DFT results

r2SCAN meta-GGA gives MgPt₅As (No. 123) a mean linear expansion coefficient α at 100 K of 7.1 ×10⁻⁶ K⁻¹, a mean linear expansion coefficient α at 200 K of 9.2 ×10⁻⁶ K⁻¹, a mean linear expansion coefficient α at 300 K of 9.8 ×10⁻⁶ K⁻¹, a mean linear expansion coefficient α at 400 K of 10.0 ×10⁻⁶ K⁻¹, a mean linear expansion coefficient α at 500 K of 10.1 ×10⁻⁶ K⁻¹ and a mean linear expansion coefficient α at 700 K of 10.3 ×10⁻⁶ K⁻¹. Measurements on HfSiO4 (I41/amd) find a linear thermal expansion coefficient of 3.6 10⁻⁶/K (298 to 1573 K, XRD). r2SCAN meta-GGA predicts that zircon-type HfSiO₄ has a mean linear expansion coefficient α at 100 K of 0.9 ×10⁻⁶ K⁻¹, a mean linear expansion coefficient α at 200 K of 2.0 ×10⁻⁶ K⁻¹, a mean linear expansion coefficient α at 300 K of 2.8 ×10⁻⁶ K⁻¹, a mean linear expansion coefficient α at 400 K of 3.4 ×10⁻⁶ K⁻¹, a mean linear expansion coefficient α at 500 K of 3.7 ×10⁻⁶ K⁻¹ and a mean linear expansion coefficient α at 700 K of 4.1 ×10⁻⁶ K⁻¹. r2SCAN meta-GGA predicts that cooperite (PtS) has a mean linear expansion coefficient α at 200 K of 3.3 ×10⁻⁶ K⁻¹, a mean linear expansion coefficient α at 300 K of 4.1 ×10⁻⁶ K⁻¹, a mean linear expansion coefficient α at 400 K of 4.5 ×10⁻⁶ K⁻¹, a mean linear expansion coefficient α at 500 K of 4.7 ×10⁻⁶ K⁻¹, a mean linear expansion coefficient α at 700 K of 4.9 ×10⁻⁶ K⁻¹ and a mean linear expansion coefficient α at 1000 K of 5.0 ×10⁻⁶ K⁻¹. r²SCAN+rVV10 gives Mg2TeSe (I-42d) a mean linear expansion coefficient α at 100 K of 1.0 ×10⁻⁶ K⁻¹, a mean linear expansion coefficient α at 200 K of 4.5 ×10⁻⁶ K⁻¹, a mean linear expansion coefficient α at 300 K of 5.5 ×10⁻⁶ K⁻¹, a mean linear expansion coefficient α at 400 K of 6.0 ×10⁻⁶ K⁻¹, a mean linear expansion coefficient α at 500 K of 6.2 ×10⁻⁶ K⁻¹ and a mean linear expansion coefficient α at 700 K of 6.4 ×10⁻⁶ K⁻¹. r2SCAN meta-GGA gives MoRu₃ (No. 187) a mean linear expansion coefficient α at 1000 K of 7.8 ×10⁻⁶ K⁻¹ and a mean linear expansion coefficient α at 1300 K of 7.9 ×10⁻⁶ K⁻¹. r2SCAN meta-GGA gives NbRh3 (Pm-3m) a mean linear expansion coefficient α at 100 K of 5.1 ×10⁻⁶ K⁻¹, a mean linear expansion coefficient α at 200 K of 7.3 ×10⁻⁶ K⁻¹, a mean linear expansion coefficient α at 300 K of 7.9 ×10⁻⁶ K⁻¹, a mean linear expansion coefficient α at 400 K of 8.1 ×10⁻⁶ K⁻¹, a mean linear expansion coefficient α at 500 K of 8.3 ×10⁻⁶ K⁻¹ and a mean linear expansion coefficient α at 700 K of 8.4 ×10⁻⁶ K⁻¹.